Simulation summary

Crystal; Space group; Case; Theory; Calculated energy band gap [eV]; experiment
TaSe₂S; P2₁/m, monoclinic; -; r2SCAN+rVV10; 0.00; -
K5Au2AsO4; P-42m; -; HSE06 hybrid DFT; 1.33; -
PbSbO₂I; Cmcm, orthorhombic; -; HSE06 hybrid DFT; 2.50; PbSbO2I (alloy, I4/mmm): band gap 2.48 eV (UV/Vis diffuse reflectance)
AgIr3; Pm-3m; -; TPSS; 0.00; -
KAgBr₂; P4/mmm, tetragonal; -; DFT (PBE); 0.77; -
Rh2CuAl; Pmm2; -; r2SCAN meta-GGA; 0.00; -
Ga₂In₂P₃As; Cm, monoclinic; lattice fixed to that of In₂Ga₂P₃Sb; HSE06+D4; 1.08; -